We ran DFT (PBE) on MnCoRhGe (F-43m, No. 216) and found that its magnetization M is 1.2 μ_B/atom. Measurements on MnCoRhGe (F-43m) find a saturation moment per atom of 1.225 μB (LiMgPdSn-type (Y-type) cubic Heusler, 5 K, vibrating sample magnetometry up to 50 kOe). When Ba2EuBiO6 (R-3, No. 148) is calculated with r2SCAN meta-GGA (remark: the magnetic order is undecided), the magnetization M is 0.6 μ_B/atom. When SmPd2Pb (Fm-3m, No. 225) is calculated with r2SCAN meta-GGA (remark: 4f moments left out), the magnetization M is 0.0 μ_B/atom. We ran r2SCAN+rVV10 on Rb2CuInI6 (I4, No. 79) and found that its magnetization M is 0.0 μ_B/atom.